## CsRb2CoO4 [I-4m2, #119]
HSE06 results
remark: doubtful: two programs disagree under PBEsol
largest atomic spin magnetic moment: 2.112 μB

## O [P4_12_12, #92], under 2 GPa pressure
rVV10+SOC results
largest atomic spin magnetic moment: 0.812 μB
largest magnitude of the atomic orbital moment μL: 0.001 μB

## Ca2MnBiO6 [C2/m], (010) surface, 5.6 Å film
r2SCAN results
remark: not the ground state
largest atomic spin magnetic moment: 1.747 μB

## MnS6F2 [C2/m], -3.6% biaxial strain in the (010) plane
LDA+U results
largest atomic spin magnetic moment: 4.169 μB

## RbNaRuF6 [P312, #149]
LDA results
largest atomic spin magnetic moment: 1.438 μB

## MoAlO4 [Cmmm, #65], lattice parameters set to MoInO4 values
PBEsol+SOC results
largest atomic spin magnetic moment: 0.935 μB
largest magnitude of the atomic orbital moment μL: 0.066 μB

## Mg2V3O8 [P6_3mc, #186]
vdW-DF-cx results
largest atomic spin magnetic moment: 0.921 μB

## V3S2Te4 [P3m1, #156], ferromagnetic
HSE06 results
largest atomic spin magnetic moment: 1.473 μB

## CrSeBr [P3m1, #156], two-dimensional crystal, 1 monolayer
rVV10+SOC results
largest atomic spin magnetic moment: 3.015 μB
largest magnitude of the atomic orbital moment μL: 0.003 μB

## ScAgCu2F8 [I-4], +2.4% biaxial strain in the (001) plane
PBE0 results
largest atomic spin magnetic moment: 0.848 μB

## MnIr3Al2 [P-3m1, #164], all spins aligned parallel
N12 results
largest atomic spin magnetic moment: 3.287 μB

## Pu2O2S [P-3m1, #164], uniaxial strain ε = +0.8% along [0001]
WC results
largest atomic spin magnetic moment: 4.583 μB

## PbBi3Fe3TiO12 [R3, #146]
r2SCAN results
largest atomic spin magnetic moment: 4.021 μB

## NiVO4 [Imma], +2.4% biaxial strain in the (001) plane, other dimensions held
r2SCAN results
largest atomic spin magnetic moment: 0.940 μB
strain energy: 18.70 meV per atom
average in-plane stress (tensile positive): 12.43 GPa

## Y4Fe2TiO10 [I4/mmm, #139]
r2SCAN results
largest atomic spin magnetic moment: 3.700 μB

## LiCrTe2 [P-3m1, #164]
LDA results
largest atomic spin magnetic moment: 3.246 μB
experimental value: ordered moment = 2.36 μB (for Cr, 4 K, neutron powder diffraction)

## IrF4 [Fdd2, #43], under 2.5 GPa pressure
SCAN+rVV10 results
largest atomic spin magnetic moment: 0.696 μB

## MnRhCl6 [C2], spins up-up-down
PBEsol results
largest atomic spin magnetic moment: 3.610 μB
energy relative to the ferromagnetically initialized state: 0.407 meV per Mn atom

## C10H8Cl2CuI2N2 [P-1]
PBEsol results
largest atomic spin magnetic moment: 0.535 μB

## AmO2 [Fm-3m]
HSE12 results
largest atomic spin magnetic moment: 5.006 μB

## Ca2FeN2 [C2/m, #12], (001) slab, 22.5 Å thick
PBEsol results
remark: not the ground state
largest atomic spin magnetic moment: 1.582 μB

## CuCl3 [C2/m, #12]
PBEsol+D3(BJ) results
largest atomic spin magnetic moment: 0.649 μB

## Ba2V3O9 [P2_1, #4]
LDA results
largest atomic spin magnetic moment: 0.877 μB

## Mn2Cr3GaS8 [R-3m, #166]
r2SCAN results
largest atomic spin magnetic moment: 4.194 μB

## Fe-langasite Sr3Fe3Si2NbO14, ++− spin pattern
HSE06 results
remark: doubtful: differences from other cells or methods may come from unequal k-meshes, smearings or other settings
largest atomic spin magnetic moment: 3.834 μB
experimental value: Sr3Fe3Si2NbO14 (P321): ordered moment = 3.87 μB (for Fe, 1.8 K, neutron powder diffraction)

## CsCrTe2 [R3m, #160], +1% (0001) biaxial strain
PBEsol+SOC results
largest atomic spin magnetic moment: 3.101 μB
largest magnitude of the atomic orbital moment μL: 0.034 μB

## Fr2RhF5 [P4/mmm, #123]
rMS-RPBEl results
largest atomic spin magnetic moment: 0.000 μB

## ordered KVBr2.5Cl0.5 [Amm2, #38], lattice parameters set to Rb2V2Br5Cl values
HISS results
largest atomic spin magnetic moment: 2.665 μB

## Sc2MnAuC [P4/mmm, #123]
PBEsol+SOC results
remark: not the ground state; doubtful
largest atomic spin magnetic moment: 1.340 μB

## NaCrHfTe4 [Cm, #8], ferromagnetic
HSE06 results
largest atomic spin magnetic moment: 3.433 μB

## PuCl3 [P6_3/m, #176], +4.5% (0001) biaxial strain
PBEsol results
largest atomic spin magnetic moment: 4.730 μB
strain energy: 13.43 meV per atom
average in-plane stress (tensile positive): 1.729 GPa

## LiFeCl4 [I-4, #82]
optB88-vdW+U results
largest atomic spin magnetic moment: 4.026 μB